Computed values

With vdW-DF-cx, we obtain for P incorporated on the O sublattice (P_O) in rhombohedral strontium calcium iridium oxide (Sr3CaIrO6) (R-3c) (1 of 24 replaced) (remark: doubtful: it includes the strain energy of another functional's geometry) a substitution energy of 5.39 eV.
Calculations on N incorporated on the O sublattice (N_O) in double perovskite Ca3TeO6 (4e position (0.17, 0.18, 0.45), grown under conditions most conducive to this defect) with r2SCAN with HSE06 band edges yield a formation energy with Fermi level at valence band top (charge +1) of 2.48 eV, a formation energy with Fermi level at valence band top (charge 0) of 3.90 eV and a formation energy with Fermi level at valence band top (charge -1) of 6.43 eV.
With r2SCAN+rVV10, we obtain for Ag incorporated on the Ga sublattice (Ag_Ga) in rhombohedral LaGaO3 (1 of 8 replaced) a computed widest gap near the Fermi level of 2.791 eV and a computed gap between filled and empty levels of 0.806 eV. As measured, undoped LaGaO3 (orthorhombic perovskite, Pnma) has a band gap of 4.4 eV.
With HSE06+SOC, we obtain for holes in SrLaCuTe2S (Cmcm) a highest power factor over relaxation time (300 K) of 5.4 ×10¹⁰ W/(m K² s), a highest power factor over relaxation time (600 K) of 15 ×10¹⁰ W/(m K² s) and a highest power factor over relaxation time (900 K) of 27 ×10¹⁰ W/(m K² s).
With LDA, we obtain for tetragonal manganese silver gold sulfide (MnAg2AuS4) (I-42m) (biaxial ε_∥ = +1%, (001) plane) a density of states within about 0.2 eV of the Fermi level of 0.451 states/eV per atom, a spin polarisation near the Fermi level of 63.03 % and a largest spin moment on one atom of 2.247 μB.
Calculations on In6WO12 (R-3) (at 300 K) with r²SCAN yield a frequency below which heat is carried (50%) of 49 cm-1 and a frequency below which heat is carried (90%) of 169 cm-1.
With HSE06, we obtain for I vacancy in RhTe6I3 (R-3c) a transition level above valence band (+1/0) of 1.04 eV, a transition level below conduction band (+1/0) of 0.39 eV, a transition level above valence band (0/-1) of 1.15 eV and a transition level below conduction band (0/-1) of 0.28 eV.
Calculations on K2MnF5·H2O (P21/m) with r2SCAN+U yield an electrons per atom (filled shells, H 1s) of 0.3, a band centre from the valence band top (filled shells, H 1s) of -7.22 eV, an electrons per atom (filled shells, F 2p) of 5.7 and a band centre from the valence band top (filled shells, F 2p) of -3.54 eV.
With Meep, on r2SCAN+rVV10, we obtain for B2 CoAl (Pm-3m) a wire-grid extinction ratio at 193 nm of 29.4 dB and a wire-grid transmittance at 193 nm of 27 %.
With r2SCAN with HSE06 band edges, we obtain for Al incorporated on the Mg sublattice (Al_Mg) in columbite-type MgV2O6 (Pbcn) (growth conditions most conducive to defect formation) (remark: further charges may be stable) a formation energy with Fermi level at valence band top (charge +1) of -1.99 eV and a formation energy with Fermi level at valence band top (charge 0) of 0.90 eV.
Calculations on L12 LiAl3 with r²SCAN yield an energy of formation of -0.08 eV/atom.
Calculations on half-Heusler HfRhSb (F-43m) with rSCAN yield a volume of 20.5 Å³/atom.
Calculations on CaRuO3 (Pnma) (at 300 K) with r²SCAN yield a frequency below which heat is carried (50%) of 87 cm-1 and a frequency below which heat is carried (90%) of 213 cm-1.
Calculations on orthorhombic Ni-Rh-Pt compound Ni2RhPt5 (Pbam) with r²SCAN yield a magnetisation of 0.35 T and a spin polarisation at Fermi level of -31 %.
With r²SCAN, we obtain for orthorhombic Y-Sc-Ir compound YSc2Ir (Pnma) a mean spins with what they induce (Sc) of 0.14 μB.
Calculations on cubic mercury cadmium selenide (HgCd3Se4) (P-43m) with r²SCAN yield a band gap's slope at 300 K of -0.10 meV/K, a band gap's zero point shift of -44 meV, a band gap's shift at 300 K of -59 meV, a band gap's change from 0 to 300 K of -15 meV and a mean electronic permittivity of 7.80.
With r²SCAN, we obtain for wurtz-stannite Cu2CdSnS4 a computed least direct gap of 0.33 eV and a computed band gap with spin-orbit coupling of 0.31 eV. Experimentally, Cu2CdSnS4 (I-42m) has a band gap of 1.38 eV. Experimentally, Cu2CdSnS4 (tetragonal, I-42m) has a band gap of 1.4 eV.
Calculations on monoclinic GeS (P2_1/m) with r2SCAN+rVV10 yield a vibrational free energy (50 K) of 33 meV/atom, a vibrational free energy (100 K) of 30 meV/atom, a vibrational free energy (200 K) of 11 meV/atom, a vibrational free energy (298 K) of -18 meV/atom, a vibrational free energy (600 K) of -149 meV/atom and a vibrational free energy (1000 K) of -382 meV/atom.
With HISS+SOC, we obtain for hexagonal calcium rhodium indium germanide (CaRh3InGe) (P-6m2) a computed band gap of 0.00 eV.
Calculations on AgZn7 (Fm-3m) with r²SCAN yield a reflectance (450 nm) of 86 %, a reflectance (550 nm) of 89 %, a reflectance (633 nm) of 90 % and a reflectance (650 nm) of 90 %.
Calculations on rhombohedral calcium zirconium phosphide (CaZrP2) (R-3m) with r²SCAN yield a mean Bader basin volume (Ca) of 13.2 Å³, a mean Bader basin volume (Zr) of 13.6 Å³ and a mean Bader basin volume (P) of 29.2 Å³.
With r2SCAN shifted to the HSE06 gap, we obtain for Li2EuHfF8 (I-4) a refractive index at long wavelengths of 1.53, an electronic permittivity of 2.34, a refractive index at 589 nm of 1.55, a birefringence at long wavelengths of 0.019, a birefringence at 589 nm of 0.028 and a Abbe number of 22.
With r²SCAN, we obtain for orthorhombic Cu-In-Ga compound CuInGa (Pmmm) a reflectance (450 nm) of 74 %, a reflectance (550 nm) of 75 %, a reflectance (633 nm) of 74 % and a reflectance (650 nm) of 73 %.
With r2SCAN+rVV10, we obtain for BaIn2P2 (P63/mmc) a bulk modulus of 55 GPa.
With r²SCAN, we obtain for monoclinic scandium indium yttrium nitride (ScInY2N4) (C2/m) a mean distance from the Y site to its 6 nearest neighbours of 2.395 Å.
With r²SCAN, we obtain for hexagonal strontium cadmium silicide (SrCdSi) (P6_3/mmc) an energy of formation of -0.44 eV/atom.
Calculations on ZrTiSnS6 (P3m1) with rVV10 yield a computed widest gap near the Fermi level of 0.393 eV and a computed gap between filled and empty levels of 0.393 eV.
Calculations on cubic Ti-Co-Cu compound TiCo4Cu (F-43m) with PBEsol+DMFT yield a largest lasting moment of a d shell in the paramagnet of 0.478 μB, a largest instantaneous moment of a d shell of 1.622 μB and a mass enhancement of the quasiparticles of 1.772.
With TM, we obtain for a (010) thin film of La-Co-Zn compound LaCo2Zn5 (slab thickness of about 7 Å, indexed in the ordered cell, Zn atoms nearest the surface replaced with Ag) a computed band gap of 0.00 eV.
With GGA-PBEsol, we obtain for monoclinic La4Pt2Pd2As3P (Cm) (Imm2 ordering) a lattice constant a of 8.633 Å, a lattice constant b of 15.96 Å, a lattice constant c of 4.312 Å, a density of 9.123 g/cm³ and a mean distance to the nearest neighbour of 2.693 Å.
With GGA-PBEsol, we obtain for LiGaS2 (Amm2) an energy of formation of -0.91 eV/atom.
With r2SCAN+rVV10, we obtain for Au(001) on C-ended WC(0001) (tungsten carbide structure) a work of separation of 2.70 J/m², a work of adhesion (at most twice the metal's surface energy) of 2.70 J/m² and a spacing of 1.64 Å.